Simulation summary

In experiments on Mg3Sb2 (P-3m1), the standard entropy is 136.6 J/(mol K) (hexagonal, 298 K). At the DFT (PBEsol) level, trigonal Mg3Sb2 shows a standard entropy at 298.15 K of 185.60 J/(mol K).
As measured, CuAlO2 (R-3m) at ambient pressure has a standard entropy of 67 J/(mol K) (298 K). According to PET-OMAD-S (machine-learned potential), delafossite CuAlO2 (space group R-3m) (at 2 GPa) has a standard entropy at 298.15 K of 66.36 J/(mol K).
According to PET-OMAD-S (machine-learned potential), InAl2As3 (space group P3m1) has a standard entropy at 298.15 K of 193.80 J/(mol K).
According to DFT (PBEsol), 2H-CuScO2 (space group P63/mmc) has a standard entropy at 298.15 K of 90.48 J/(mol K).
At the DFT (PBEsol) level, TaMo2 (space group No. 139) shows a standard entropy at 298.15 K of 89.31 J/(mol K).
According to PET-OMAD-S (machine-learned potential), KZnAs (space group No. 194) has a standard entropy at 298.15 K of 123.42 J/(mol K).
According to PET-OMAD-S (machine-learned potential), D022 TaNi3 (space group I4/mmm) has a standard entropy at 298.15 K of 118.52 J/(mol K).
According to PET-OMAD-S (machine-learned potential), B2NP (space group No. 156) has a standard entropy at 298.15 K of 34.028 J/(mol K).
According to PET-OMAD-S (machine-learned potential), Hf2CN (space group No. 123) has a standard entropy at 298.15 K of 83.40 J/(mol K).
According to PET-OMAD-S (machine-learned potential), Ta3NbC4 (space group No. 123) has a standard entropy at 298.15 K of 182.40 J/(mol K).
In the lab, TaN (phase not stated) shows a standard entropy of 42.7 J/(mol K) (298 K). At the PET-OMAD-S (machine-learned potential) level, TaN (space group No. 109) shows a standard entropy at 298.15 K of 38.06 J/(mol K).
As measured, KHF2 (I4/mcm) has a standard entropy of 104 J/(mol K) (298 K). According to PET-OMAD-S (machine-learned potential), alpha-KHF2 has a standard entropy at 298.15 K of 105.32 J/(mol K).
According to DFT (PBEsol), RbYTe2 (space group No. 166) has a standard entropy at 298.15 K of 185.84 J/(mol K), an average high-frequency dielectric constant of 6.809, a mean long-wavelength refractive index of 2.609 and a birefringence (ne − no) of -0.442.
At the DFT (PBEsol) level, AgAl3 (space group No. 139) shows a standard entropy at 298.15 K of 138.16 J/(mol K).
According to DFT (PBEsol), CdZnSSe (space group P3m1) has a standard entropy at 298.15 K of 149.08 J/(mol K).
According to DFT (PBEsol), MoAl5 (space group P6322) has a standard entropy at 298.15 K of 138.00 J/(mol K).
According to PET-OMAD-S (machine-learned potential), SrGaGeH (space group No. 156) has a standard entropy at 298.15 K of 118.92 J/(mol K).
Measurements on BAs (F-43m) find a standard entropy of 31.5 J/(mol K) (298 K). At the PET-OMAD-S (machine-learned potential) level, w-BAs shows a standard entropy at 298.15 K of 33.52 J/(mol K).
Measurements on Cs2O (R-3m) at ambient pressure find a standard entropy of 35.1 cal/(mol K) (298 K). At the DFT (PBEsol) level, anti-CdCl2-type Cs2O (at 3 GPa) shows a standard entropy at 298.15 K of 132.84 J/(mol K).
At the PET-OMAD-S (machine-learned potential) level, Ta2MoN3 (space group No. 187) shows a standard entropy at 298.15 K of 111.96 J/(mol K).
According to PET-OMAD-S (machine-learned potential), AlB2-type ScB2 (space group P6/mmm) has a standard entropy at 298.15 K of 35.01 J/(mol K).
According to DFT (PBEsol), D022 NbAl3 (space group I4/mmm) has a standard entropy at 298.15 K of 89.28 J/(mol K).
At the PET-OMAD-S (machine-learned potential) level, Zn2STe (space group No. 160) shows a standard entropy at 298.15 K of 142.92 J/(mol K).
Experiment gives ZrB2 (P6/mmm) at ambient pressure a standard entropy of 35.94 J/(mol K) (298.15 K, adiabatic calorimetry). According to PET-OMAD-S (machine-learned potential), AlB2-type ZrB2 (at 10 GPa) has a standard entropy at 298.15 K of 35.52 J/(mol K).